First-principles data

A15 V3Rh by DFT-r2SCAN → electron-phonon resistivity at 300 K 23.0 uOhm cm
AlB2-type ZrB2 [P6/mmm], [0001], [1-100] shear strain component = +3% by DFT-PBEsol → electron-phonon resistivity at 300 K 4.9 uOhm cm; vs experiment: unstrained ZrB2 (hexagonal, P6/mmm): resistivity = 9.2 μΩ cm
TiTe2 [R-3m] by DFT-r2SCAN → electron-phonon resistivity at 300 K 91.0 uOhm cm; vs experiment: TiTe2 (P-3m1): resistivity = 439 μΩ cm (single crystal, 295 K)
ScSn2 [I4_1/amd] by PBEsol with spin–orbit coupling → electron-phonon resistivity at 300 K 29.0 uOhm cm
CoGe2 [Fm-3m] by DFT-PBEsol → electron-phonon resistivity at 300 K 17.5 uOhm cm; vs experiment: CoGe2 (phase not stated): resistivity = 35 μΩ cm
NbSi [P2_13] by DFT-PBEsol → electron-phonon resistivity at 300 K 44.7 uOhm cm
Nb2BP [P6_3/mmc] by DFT-PBEsol → electron-phonon resistivity at 300 K 21.1 uOhm cm
Sc5Si3 [P6_3/mcm] by DFT-r2SCAN → electron-phonon resistivity at 300 K 93.0 uOhm cm; vs experiment: resistivity = 143 μΩ cm (293 K)
WN [Cm] by DFT-r2SCAN → electron-phonon resistivity at 300 K 26.0 uOhm cm
NiCu2Zn3 [P4/mmm] by DFT-r2SCAN → electron-phonon resistivity at 300 K 5.2 uOhm cm
NiRhP [P4/nmm] by DFT-r2SCAN → electron-phonon resistivity at 300 K 19.0 uOhm cm
Pt2IrGe [Fmmm] by DFT-PBEsol → electron-phonon resistivity at 300 K 52.2 uOhm cm